U2Fe3Ge (P63/mmc): calculated and measured properties

Lattice constant c. Calculations give 7.404 Å with PBEsol. Measurements give 7.85 Å.

Lattice constant a. Calculations give 5.121 Å with PBEsol. In the lab it is 5.187 Å.